Within PET-OMat (a learned potential that was trained on PBE), at its own relaxed structure and not DFT's, B11 TiAg [P4/nmm, no. 129] is found to have a ΔH_f of -0.06 eV per atom. Experimentally, TiAg (P4/nmm) has a formation enthalpy of -3.199 kJ/mol (powder, direct synthesis calorimetry).